Computed values

Within DFT-r2SCAN, the 193Ir Mössbauer parameters of Ir1 Pd1 Sc2 in P4/mmm is found to have an isomer shift against Ir metal (Ir) of 1.64 mm/s.
TaMnGaC in P63mc was studied in DFT-r2SCAN, where its unscreened plasma energy of free electrons equals 2.72 eV, its least unscreened plasma energy over polarisations equals 1.26 eV, its lowest plasmon equals 20.42 eV, its sunlight absorbed by an opaque piece equals 46 %, its daylight through a 10 nm film equals 22 % and its width of hyperbolic range equals 0.00 eV.
Cr1 Fe2 Mn1 in F$\bar{4}$3m was studied in r2SCAN + spin-orbit coupling, where its orbital moments (spins along a, Cr) equals -0.017 μB and its orbital moments (spins along a, Mn) equals 0.006 μB.
Within DFT-r2SCAN, K$_{2}$MgMo$_{2}$O$_{8}$·2H$_{2}$O in P$\bar{1}$ is found to have an energy above hull of 0.0 meV/atom, a cohesive energy of 4.74 eV/atom and a density of 3.05 g/cm³. Experimentally, it has a density of 3.037 g/cm³ (triclinic, X-ray density, X-ray powder diffraction).
Gd1 O13 Pb4 Sb3 in R3m was studied in DFT-r2SCAN, where its quadrupole coupling size (Sb) equals 162 MHz and its highest NQR line (Sb) equals 48.6 MHz.
Within r2SCAN+rVV10, Nb3Se4S2 in P3m1 is found to have a states at the Fermi level per eV per atom of its element (Nb 4d) of 0.83, a states at the Fermi level per eV per atom of its element (Se 4p) of 0.077 and a states at the Fermi level per eV per atom of its element (S 3p) of 0.17.
Fe1 P1 Pd1 in Pnma was studied in DFT-r2SCAN, where its density equals 8.50 g/cm³, its energy above competing phases equals 61 meV/atom, its cohesive energy equals 4.42 eV/atom and its states at Fermi level equals 0.34 per eV per atom.
Within SevenNet-l3i5 (machine-learned potential), As2 Ca1 O1 S3 in Cm is found to have a lowest optical phonon at the zone centre (negative if imaginary) of -108.5 cm⁻¹.
Within DFT-HSE06, BeTe in F-43m (-2.25% uniaxial strain along [110]) (remark: without LO-TO splitting) is found to have a top optical phonon of 490 cm⁻¹. As measured, BeTe (F-43m) has a highest zone-centre phonon of 461 cm⁻¹ (film, Raman scattering).
Within r2SCAN+U, Co2 F8 Ni1 in P1 is found to have a largest atomic moment of 3.10 μB, a magnetisation of 0.00 T and a lead of parallel spins over the best other order of -121 meV per magnetic atom.
Within DFT-PBEsol, the (10$\bar{1}$0) face of Co5 Ni1 in P$\bar{6}$2m (14.8 Å slab) is found to have a net moment of 1.49 μB per atom.
Ca1 Mg1 S2 in R$\bar{3}$m was studied in an estimate of Ce³⁺'s light (PBEsol ΔSCF and a learned potential's force constants), where its estimated Stokes shift of Ce³⁺ equals 0.18 eV and its estimated width of each of Ce³⁺'s two emission bands at 300 K equals 169 meV.
Within DFT-r2SCAN, InMoSbO6 in P42nm is found to have an elastic constant (C11) of 261 GPa, an elastic constant (C12) of 182 GPa, an elastic constant (C13) of 157 GPa, an elastic constant (C33) of 417 GPa, an elastic constant (C44) of 84.5 GPa and an elastic constant (C66) of 192 GPa.
InAlS2 in P-1 was studied in DFT-PBEsol (remark: doubtful), where its mean electronic relative permittivity equals 9.778 and its long-wavelength refractive index (mean over directions) equals 3.127.
Mg2 Sn1 Tm1 in P4/mmm was studied in r2SCAN+rVV10 (remark: 4f moments left out), where its net moment equals 0.00 μB per atom.
Within DFT-r2SCAN, O2 Pb3 Sn2 Sr3 in R$\bar{3}$m (superlattice with a 2 + 2 repeat) is found to have a density of states within about 0.4 eV of the Fermi level of 0.272 states/eV per atom.
Within DFT-r2SCAN, Ba8 In1 Pt2 Rh1 in P2/m is found to have a mean Bader charge (Ba) of 0.95 e, a mean Bader charge (Rh) of -1.95 e, a mean Bader charge (Pt) of -1.86 e and a mean Bader charge (In) of -1.96 e.
Within DFT-PBEsol, Co4 Pt5 in I4/mmm is found to have an electron phonon coupling lambda (carriers by spin, minority) of 0.64 and a transport electron phonon coupling (carriers by spin, minority) of 0.62.
Cu1 Sb2 Y1 in P4/nmm was studied in DFT-r2SCAN, where its wavelength (dip in reflectance) equals 500 nm and its reflectance (dip in reflectance) equals 47 %.
Cu1 Ta1 Ti2 in P4/mmm was studied in DFT-r2SCAN, where its interband ε2 (0.5 eV) equals 77, its interband ε2 (0.75 eV) equals 50, its interband ε2 (1 eV) equals 41, its interband ε2 (1.25 eV) equals 39, its interband ε2 (1.5 eV) equals 36 and its interband ε2 (2 eV) equals 20.
Within r2SCAN+rVV10, Cl4 I2 Nb1 Rb2 in Fmmm is found to have a mean field temperature of 23 K, a Curie Weiss temperature of -22 K, a magnon bandwidth of 12 meV, a fastest magnon speed of 9.7 km/s and a slowest magnon speed of 1.2 km/s.
Within DFT-r2SCAN, Cs1 Nb2 Nd1 O7 in P4/mmm is found to have a field gradient Vzz (Cs) of 1.82 ×10²¹ V/m², a field gradient's asymmetry (Cs) of 0.00, a quadrupole coupling size (Cs) of 0.151 MHz, a highest NQR line (Cs) of 0.032 MHz, a field gradient Vzz (Nb) of -6.98 ×10²¹ V/m² and a field gradient's asymmetry (Nb) of 0.00.
Within r2SCAN + spin-orbit coupling, electrons in Sr2CuInO3S in P4/nmm is found to have a Seebeck coefficient at 600 K (doping 1e+18 per cm³) of -416 μV/K, a Seebeck coefficient at 600 K (doping 1e+19 per cm³) of -225 μV/K and a Seebeck coefficient at 600 K (doping 1e+20 per cm³) of -75 μV/K.
Within DFT-HSE06, Pb4 S3 Se5 in Cm is found to have an energy of formation of 0.00 eV per atom.
Be1 Ru2 Si1 in Fm$\bar{3}$m was studied in DFT-r2SCAN, where its density equals 8.61 g/cm³, its energy above competing phases equals -22 meV/atom and its states at Fermi level equals 0.61 per eV per atom.
Within DFT-r2SCAN, Ni2In-type SrF$_{2}$ in P6$_{3}$/mmc is found to have a density of 4.97 g/cm³, an energy above competing phases of 139 meV/atom and a cohesive energy of 5.29 eV/atom. Measurements on SrF2 (fluorite, Fm-3m) find a density of 4.24 g/cm³ and a cohesive energy of 5.29 eV per atom.
Within HSE06+BSE, MgSiO$_{3}$ post-perovskite is found to have a binding energy of the lowest direct exciton of 0.602 eV, an energy of the lowest bright exciton of 6.315 eV and a refractive index at 589 nm with excitons of 1.787. Measurements on MgSiO3 (amorphous) find a refractive index of 1.5802 (at 589 nm, glass).
Within DFT-r2SCAN, Ge3 S4 Sc8 Se1 in R$\bar{3}$m is found to have an interband ε2 (3 eV) of 9.0 and an interband ε2 (5 eV) of 6.6.
Al4 Cu8 La1 in I4/mmm was studied in DFT-r2SCAN, where its quadrupole coupling size (Al) equals 2.93 MHz and its highest NQR line (Al) equals 0.804 MHz.
Cd1 Cu2 S2 Se2 Sn1 in Fmm2 was studied in DFT-r2SCAN, where its field gradient Vzz (Cu) equals 1.73 ×10²¹ V/m², its field gradient's asymmetry (Cu) equals 0.40, its quadrupole coupling size (Cu) equals 9.22 MHz, its highest NQR line (Cu) equals 4.73 MHz, its field gradient Vzz (Cd) equals -1.49 ×10²¹ V/m² and its field gradient's asymmetry (Cd) equals 0.40.
Within DFT-r2SCAN, Cu1 Ge2 Mg1 O6 in C2/c (remark: has imaginary modes) is found to have a most imaginary phonon frequency of -55 cm-1, a highest phonon frequency of 880 cm-1 and a highest longitudinal phonon frequency at gamma of 861 cm-1.
B1 Cr3 Fe3 Si2 in P$\bar{6}$2m (double counting: fixed, bands: r2scan, kelvin: 600) was studied in r2SCAN+DMFT at 600 K with a fixed double counting, paramagnetic, where its paramagnet's gap by DMFT equals 0.0 eV, its lasting local moment by DMFT equals 0.96 μB and its instantaneous local moment by DMFT equals 2.1 μB.